{"formula": "NiSnF6", "sg": "R-3", "case": "at 2.5 GPa", "xc": "MACE-MPA-0 (machine-learned potential)", "volume [Å³/atom]": 12.6, "experiment": "NiSnF6 (R-3) at ambient pressure: volume = 13.18 Å³/atom (diffraction)"}
{"formula": "SnZnSe", "sg": "P3m1, #156", "xc": "r2SCAN", "volume [Å³/atom]": 22.5}